cubic nickel diphosphide (NiP2); DFT-PBEsol (remark: doubtful: the result may have an error that comes from the set-up or the analysis); C_p(300 K) 62.55 J/(mol K); absolute entropy at 298.15 K 57.18 J/(mol K) [observed: heat capacity = 66.96 J/(mol K) (cubic pyrite type, ceramic, 303.64 K, calorimetry with 4He cooling); NiP2 (C2/c): standard entropy = 73.3 J/(mol K) (298 K)]